First-principles data

[r²SCAN] BeGa₂S₄ (I4̄): computed band gap = 3.26 eV
[optB88-vdW] AuCu3-type LuPt₃: volume = 17.0 Å³ per atom [experimental value: volume 16.33 Å³/atom (diffraction)]